Computed values

* Cs₂MnBr₄ (space group Pnma): r2SCAN+U+rVV10 single-crystal elastic constant C11 29.7 GPa, single-crystal elastic constant C12 8.7 GPa, single-crystal elastic constant C13 8.6 GPa, single-crystal elastic constant C22 24.2 GPa, single-crystal elastic constant C23 7.3 GPa, single-crystal elastic constant C33 18.8 GPa
* SrMo₂O₄ (space group P-1): r2SCAN+rVV10 net magnetization 0.00 μ_B/atom
* GaN, nearest-neighbor Al_{Ga}–Al_{Ga} pair: hybrid DFT (HSE06) binding energy ((Al_{Ga}–Al_{Ga})× from Al_{Ga}× + Al_{Ga}×, positive = bound) -0.01 eV
* Sr₂Nb₅O₉ (001) (space group P4/mmm), outermost layer Sr, subsurface O: DFT (r2SCAN) WF 1.35 eV
* Ti₃WN₄ (space group Pm-3m), dilute Nb dopant: DFT (r2SCAN) (remark: it replaces W) solution enthalpy at the solid solubility limit -0.72 eV, solute relaxation volume 1.7 Å³ per solute atom
* CaAgSn₂ (space group I4/mmm): DFT (r2SCAN) unscreened Drude plasma frequency ħω_p 4.17 eV, lowest plasmon energy ħω_pl 12.35 eV, plasmonic figure of merit −ε′/ε″ at 633 nm 1.0, solar absorptivity of the opaque material 24 %, luminous transmittance of a 10 nm thick film 20 %, spectral width of the hyperbolic regime 0.00 eV
* LaPdHg (space group P-62m): DFT (r2SCAN) bulk modulus B 82 GPa
* SrCoNbO₅ (space group C2/c): r2SCAN+U (remark: has imaginary modes; without LO-TO splitting) highest Γ-point phonon frequency 871 cm⁻¹
* Zn3MnFe8O16 (space group P-4m2), at 300 K: r2SCAN+U phonon thermal conductivity 18 W m⁻¹ K⁻¹, k_L (no isotope scattering) 18 W m⁻¹ K⁻¹, phonon thermal conductivity κ_ph in grains of size 100 nm 7.6 W m⁻¹ K⁻¹, lattice thermal diffusivity 6.1 mm²/s, C_V per unit volume 2.98 MJ/(m³ K), heat-capacity-weighted anharmonic phonon linewidth as a percentage of frequency 1.9
* CuAlBr4 (space group P-42c), Mg on Cu's site: hybrid DFT (HSE06) (−1/+1) thermodynamic transition level above the valence band edge 3.11 eV, (−1/+1) thermodynamic transition level below the conduction band edge 0.88 eV
* amorphous Si50Mg32B18 oxynitride with 6% N: r2SCAN+rVV10 (remark: a learned potential made the glass) ρ 2.574 g/cm3, Young's modulus (Y) 80.403 GPa, average cation coordination 4.068, average bond length 1.750 Å, formation energy per atom (E_form) -2.759 eV/atom
* SrMg₂H₆ (space group P-31m): DFT-LDA (remark: without LO-TO splitting) highest Γ-point phonon frequency 1347 cm⁻¹
* Ba₇Pt₅ (space group C2/m): DFT (r2SCAN) single-crystal elastic constant C44 6.4 GPa, single-crystal elastic constant C55 12.8 GPa, single-crystal elastic constant C66 19.3 GPa, single-crystal elastic constant C15 -1.8 GPa, single-crystal elastic constant C25 0.2 GPa, single-crystal elastic constant C35 0.1 GPa
* Co₃InSn₂ (space group P6/mmm): DFT (r2SCAN) DOS at the Fermi level (SOC included) 0.31 per eV per atom
* cubic Cs₃Sb (space group Fm-3m): r2SCAN+rVV10 computed volume deformation potential of the minimum direct band gap 0.03 eV, incompressibility K 13.4 GPa
* Nb₁₂PtSn₃ (space group Pmmm): DFT (r2SCAN) spectral width of the hyperbolic regime 0.00 eV, mean imaginary part of the interband dielectric function from 800 to 2500 nm 58
* ZrTi2N (space group C2/m), double counting: fixed, bands: r2scan, kelvin: 600: r2SCAN+DMFT at 600 K with a fixed double counting, paramagnetic DMFT bandgap E_g in the PM phase 0.0 eV, mass enhancement m*/m from DFT+DMFT 1.12, coefficient of the T-linear electronic heat capacity per formula unit in DMFT 8.9 mJ/(mol K²), DMFT persistent local moment 0.13 μB, instantaneous local moment (DFT+DMFT) 1.548 μB
* Hf6CrSn2 (space group P-62m), +3.6% biaxial strain in the (10-10) plane: DFT (r2SCAN) average DOS within approximately ±0.2 eV of the Fermi level 0.710 states/eV per atom, strain energy 17.59 meV atom⁻¹, direction-averaged in-plane stress σ_ip (positive for tension) 4.719 GPa
* Ir₂CoGa₄ (space group R-3m), point defect Rh_{Ir}, sublattice concentration 1/8: DFT (r2SCAN) average DOS within approximately ±0.4 eV of the Fermi level 0.524 states/eV per atom
* LaRh₂Bi (space group R-3m): DFT (r2SCAN) plasma frequency ω_p 4.95 eV, root-mean-square Fermi velocity 5.54 ×10⁵ m/s, resistivity–mean free path product (ρλ) 11.7 ×10⁻¹⁶ Ω m², lowest Drude plasma frequency 3.01 eV, maximum plasma frequency 5.67 eV, ρλ along the most favorable axis 8.89 ×10⁻¹⁶ Ω m²
* ScBiTe (space group P4/nmm): DFT-LDA formation energy from the elements -0.80 eV/atom
* NbCl₄ (space group C2/m): r2SCAN+rVV10 shifted to the HSE06 gap refractive index in the long-wavelength limit 2.24, ion-clamped dielectric constant 5.00, real refractive index (589 nm) 2.41, birefringence in the long-wavelength limit 0.370, optical anisotropy Δn (589 nm) 0.551, energy at which direct absorption first reaches 1 per micrometre 2.63 eV
* Ta₂VMn₃ (space group P6₃/mmc): DFT (r2SCAN) average atomic basin volume of tantalum from Bader analysis 16.5 Å³, average atomic basin volume of vanadium from Bader analysis 11.4 Å³, average atomic basin volume of manganese from Bader analysis 13.7 Å³
* PbZr₃O₇ (101) (space group P2₁/m), outermost layer O, subsurface PbZr: DFT (r2SCAN) outward relaxation of surface O atoms relative to the slab center -0.02 Å
* CdZnTeSe (space group I2₁2₁2₁), for T = 300 K: r2SCAN+rVV10 lattice thermal conductivity along the a axis 4.5 W m⁻¹ K⁻¹, b-direction phonon thermal conductivity k_ph 4.4 W m⁻¹ K⁻¹, lattice thermal conductivity κ_l in the c direction 3.7 W m⁻¹ K⁻¹
* SrAu₂Al (space group Pnma): DFT (r2SCAN) unscreened Drude plasma frequency ħω_p 3.44 eV, lowest principal unscreened plasma frequency 2.44 eV, lowest plasmon energy ħω_pl 10.66 eV, plasmonic figure of merit −ε′/ε″ at 633 nm 0.40, solar absorptivity of the opaque material 38 %, luminous transmittance of a 10 nm thick film 31 %
* C₈H₆O₄S₂W (space group P-1), under 2 GPa: HSE06+D3 lattice constant a 6.585 Å, lattice parameter b 7.160 Å, unit-cell parameter c 11.82 Å, mass density 2.761 g/cm3, average nearest-neighbor distance 1.239 Å, shortest O–neighbor distance in the first coordination shell 1.144 Å [measured: C8H6O4S2W (P-1): a = 6.878, b = 7.6, c = 12.318 Å (single crystal, 100 K, single-crystal X-ray diffraction, on the paper's own axes)]
* CaPt₂Si₂ (001) (space group P4/nmm), outermost layer half a plane of Ca, subsurface Pt: DFT (r2SCAN) WF 2.51 eV
* GdCoPb5 (space group P4/mmm), +2% biaxial strain in the (001) plane, other dimensions held: DFT (r2SCAN) (remark: doubtful) near-E_F spin polarization -29.70 %
* AuInCr₄S₈ (space group F-43m): hybrid DFT (HSE06) computed band gap 0.95 eV
* K₂CaCu₂Br₆ (space group C2/m): r2SCAN + spin-orbit coupling hole-band spin splitting 0.00 meV, VB spin-splitting coefficient α 0.00 eV Å, CB spin splitting 0.00 meV, conduction-band spin-splitting coefficient α 0.00 eV Å
* Mo₃Si₄ (space group I4/mmm): DFT (PBEsol) formation energy from the elements -0.53 eV/atom